DFT results

MnTiF7 (C2/c) | r²SCAN+U (remark: the magnetic order is undecided) | magnetic moment 0.00 μB per atom
TaWMo2 (Cmm2) | PBEsol | lowest ω_opt(Γ) (< 0 if imaginary) 101.8 cm^-1 | dimensionless electron–phonon coupling λ_el-ph 0.237 | electron mean free path at 300 K 19.38 nm
Sc2Fe7P4 (Pmn21) | PBE | magnetic moment 0.38 μB per atom
InTiAsO6 (P-31c) | r2SCAN | magnetic moment 0.00 μB per atom
B2 MgAg, biaxially strained by +1.6% in the (110) plane | PET-OMAD-S (machine-learned potential) | cell volume per atom 18.0 Å3/atom; vs experimental value: unstrained MgAg (Pm-3m): volume = 16.85 Å³/atom (diffraction)
(CNCl)3(CO2) (Pmm2) | r2SCAN | magnetic moment 0.00 μB per atom
cubic CsClO4 (F-43m) | r2SCAN | ρ_calc 3.14 g/cc | ΔE vs. competing phases 32 meV/atom | cohesive energy of the solid 2.96 eV atom⁻¹; vs experimental value: CsClO4 (Pnma): density = 3.317 g/cm³ (277 K)
LiCoO2 (Pna2_1) | r²SCAN+U | energy change from FM to the most stable non-FM ordering -147 meV per magnetic atom
Mg2Al2Se5 (P-3m1) | r²SCAN+rVV10 | cell volume per atom 23.1 Å3/atom
Li4Br3Cl (Pm-3m) | r²SCAN+rVV10 | ΔE_f -1.82 eV atom⁻¹
Li2Pt2Al3Sn (R3m) | r2SCAN | ρ_calc 8.41 g/cc | ΔE vs. competing phases 101 meV/atom | cohesive energy of the solid 4.30 eV atom⁻¹ | DOS at E_F 0.14 per eV per atom
Al3AsSb2 (P3m1), uniaxial strain ε = +3% along [0001] | LAK | cell volume per atom 28.8 Å3/atom